First-principles data

| formula | symmetry | case | method | remark | result | experiment |
|---|---|---|---|---|---|---|
| monoclinic HgPdS2 | C2/c, No. 15 | - | r²SCAN+rVV10 shifted to the HSE06 gap | - | zero-frequency electronic refractive index 2.73; optical dielectric constant 7.47; real part of the complex refractive index at 589 nm 3.06; double refraction at long wavelengths 0.263; birefringence at 589 nm 0.436; energy at which direct absorption first reaches 1 per micrometre 2.51 eV | - |
| BaLa2Se4 | Cmcm | at 600 K | r²SCAN+rVV10 | - | lattice component of thermal conductivity (κl) 0.70 W/m-K; κ_lat without phonon-isotope scattering 0.70 W/m-K; κ_lat (grain size 100 nm) 0.64 W/m-K; phonon thermal diffusivity 0.55 mm²/s; volumetric specific heat at constant volume 1.27 MJ/(m³ K); heat-capacity-weighted anharmonic phonon linewidth as a percentage of frequency 7.2 | - |
| rhombohedral CrWF6 (11-20) | R-3, No. 148 | outermost layer F, subsurface F and F, from the bulk band edges | r²SCAN+U | - | E_vac − E_CBM 4.39 eV | - |
| orthorhombic MnOF | Imma, No. 74 | - | r²SCAN+U | - | magnitude of e²qQ/h at the O site 4.91 MHz; highest zero-field quadrupole resonance frequency of the O nuclei 1.44 MHz; fluorine electric field gradient (Vzz) -7.69 ×10²¹ V/m²; quadrupole asymmetry parameter for fluorine 0.41 | - |
| C15 ZrMo2 | Fd-3m | - | MACE-MPA-0 (a learned potential that was trained on PBE), at its own relaxed structure and not DFT's | - | formation energy -0.14 eV per atom | formation enthalpy -0.06011 eV/atom (powder, high-temperature direct synthesis calorimetry) |
| orthorhombic CoSi2 (1 0 0) | Cmce, No. 64 | outermost layer Co, subsurface 2 Si | r2SCAN meta-GGA | - | vacuum work function 3.93 eV | CoSi2 (Fm-3m): work function 4.55 eV (polycrystal) |
| tetragonal scheelite BiVO4 | I41/a | - | r2SCAN meta-GGA | - | bismuth electric field gradient (Vzz) 0.77 ×10²¹ V/m²; quadrupole asymmetry parameter for bismuth 0.00; magnitude of e²qQ/h at the Bi site 7.82 MHz; highest zero-field quadrupole resonance frequency of the Bi nuclei 1.30 MHz; vanadium electric field gradient (Vzz) 4.23 ×10²¹ V/m²; quadrupole asymmetry parameter for vanadium 0.00 | BiVO4 (C2/c): field gradient asymmetry 0.38 (for V, by solid-state ⁵¹V NMR, on a polycrystal) |
| orthorhombic NbNi2Cu | Pmmn, No. 59 | - | r2SCAN meta-GGA | - | K0 214 GPa | - |
| rhombohedral Co5Cu3 | R-3m, No. 166 | - | BEEF-vdW | - | magnetic moment per atom 1.02 μB per atom | - |
| orthorhombic AlSeI | Pca21, No. 29 | - | r²SCAN+rVV10 | - | electron effective mass along c 0.43 mₑ; effective electron mass in the a direction 2.5 mₑ; electron effective mass along b 3.3 mₑ | - |
| tetragonal YNbO4 | I41/a | (001) surface, ending in 2 O over YNb | r2SCAN meta-GGA | - | surface energy γ 1.00 J m-2 | - |
| antiperovskite La3InN | - | - | r²SCAN+rVV10 | - | K0 72 GPa | - |
| CaCuAs | I41md | (110) surface, 5.8 Å film | DFT (PBEsol) | - | surface ionization potential 3.96 eV | - |
| P4mm PbTiO3(100) on Pm-3m RbAu(110) | - | - | r²SCAN+rVV10 | - | ideal work of separation 0.78 J m-2; smallest cross-interface atomic separation 2.78 Å; interface dipole Δ 1.01 eV | - |
| hexagonal Co3Ni | P63/mmc, No. 194 | - | r²SCAN + SOC | - | spin-only saturation magnetization μ₀M_s 1.67 T | - |
| Ca3NiGa3Si2 | P-62m | - | r2SCAN meta-GGA | - | D(EF) 0.29 per eV per atom | - |
| triclinic BaMoAgP3 | P-1, No. 2 | - | r2SCAN meta-GGA | - | formation energy -0.55 eV per atom | - |
| hexagonal YN | P63/mmc, No. 194 | - | r2SCAN meta-GGA | - | B/G ratio 2.48; longitudinal sound velocity vL 6.51 km/s; shear wave velocity 3.33 km/s; average sound velocity 3.73 km/s; characteristic Debye temperature Θ 431 K; minimum phonon thermal conductivity 1.1 W/m-K | - |
| monoclinic K3SmEr2O6 | C2/m, No. 12 | - | r2SCAN meta-GGA | - | average volume per atom 16.1 Å³/atom | - |
| Ni2Fe2Co2Pd | Pm | - | EAM (force field) | - | average volume per atom 11.8 Å³/atom | - |
| tetragonal Ru6Zn2SiGe3 | I4mm, No. 107 | - | vdW-DF-cx | doubtful: it includes the strain energy of another functional's geometry | formation energy -0.23 eV per atom | - |
| garnet-type Na3Li3Cr2F12 | - | - | HSE06 hybrid DFT | - | maximum absolute site-projected moment within Cr spheres 2.44 μB | - |
| SrMgZn | - | slab cut parallel to the (001) plane, about 8 Å thick (on the ordered crystal's own axes), with Eu for the outermost Sr | optPBE-vdW | - | vacuum work function 2.64 eV | - |
| triclinic RbCu2HfCl8 | P-1, No. 2 | - | HSE06 hybrid DFT | - | calculated E_gap 1.08 eV | - |